{"formula": "Pt2InSe3", "sg": "P-3m1", "xc": "r²SCAN", "shortest Pt–Se bond length [Å]": 2.49, "shortest Pt–In bond length [Å]": 2.83}
{"formula": "HfZnN2", "sg": "I-42d, no. 122", "xc": "HSE", "calculated energy gap [eV]": 3.2}
{"formula": "Sr3Co2RhO9", "sg": "C2", "xc": "r²SCAN+U", "stiffness coefficient c44 [GPa]": 48.6, "stiffness coefficient c55 [GPa]": 46.9, "stiffness coefficient c66 [GPa]": 50.2, "stiffness coefficient c15 [GPa]": 26.7, "stiffness coefficient c25 [GPa]": -14.6, "stiffness coefficient c35 [GPa]": 14.0}
{"formula": "Y3Au4Sn2Si2", "sg": "Immm", "case": "119Sn Mössbauer spectrum", "xc": "r²SCAN", "isomer shift at Sn nuclei (CaSnO3 or SnO2 standard) [mm/s]": 1.68, "nuclear quadrupole splitting of Sn [mm/s]": -0.82, "principal component of the electric field gradient at the tin site [×10²¹ V/m²]": 9.30, "electric field gradient asymmetry η at the tin nucleus": 0.61}
{"formula": "Zr4MoPt", "sg": "F-43m", "xc": "r²SCAN", "B_0 [GPa]": 132}
{"formula": "Ni6NbHf", "sg": "Pmm2, no. 25", "xc": "r²SCAN", "net magnetic moment μ [μB per atom]": 0.0}
{"formula": "2H-CuScO2", "sg": "P63/mmc", "case": "Cl on O's site, in the growth that favours it most", "xc": "r²SCAN with HSE06 band edges", "remark": "further charges may be stable", "formation energy (E_F = E_g/2) [eV]": 2.88}
{"formula": "Au2CuPS4", "sg": "P1, no. 1", "xc": "r²SCAN + spin-orbit coupling", "r2SCAN band gap with spin-orbit coupling [eV]": 1.18}
{"formula": "FeSi-type RuSi", "sg": "P213", "case": "+1.5% biaxial strain in the (111) plane, other dimensions held", "experiment": "unstrained RuSi (P213): band gap = 0.31 eV (activated resistivity)", "xc": "HSE", "calculated smallest valence-to-conduction band gap at the same k-point [eV]": 0.860}
{"formula": "Al2AuAgTe4", "sg": "I-4, no. 82", "case": "at 300 K", "xc": "r²SCAN+rVV10", "intragranular κ_lat along the a axis (grain size 100 nm) [W/m·K]": 0.41, "lattice thermal conductivity along the b axis within a single 100 nm grain [W/m·K]": 0.41, "lattice thermal conductivity along the c axis within a single 100 nm grain [W/m·K]": 0.34}
{"formula": "NpN", "sg": "Fm-3m", "experiment": "saturation moment per atom = 0.7 μB (NaCl type)", "xc": "WC", "net magnetic moment μ [μB per atom]": 1.4}
{"formula": "Mg2Ca2As2O", "sg": "I4/mmm, no. 139", "case": "hole carriers", "xc": "HSE06 + spin-orbit coupling", "max. power factor/τ (T = 300 K) [×10¹⁰ W/(m K² s)]": 13, "max. power factor/τ (T = 600 K) [×10¹⁰ W/(m K² s)]": 50, "max. power factor/τ (T = 900 K) [×10¹⁰ W/(m K² s)]": 93}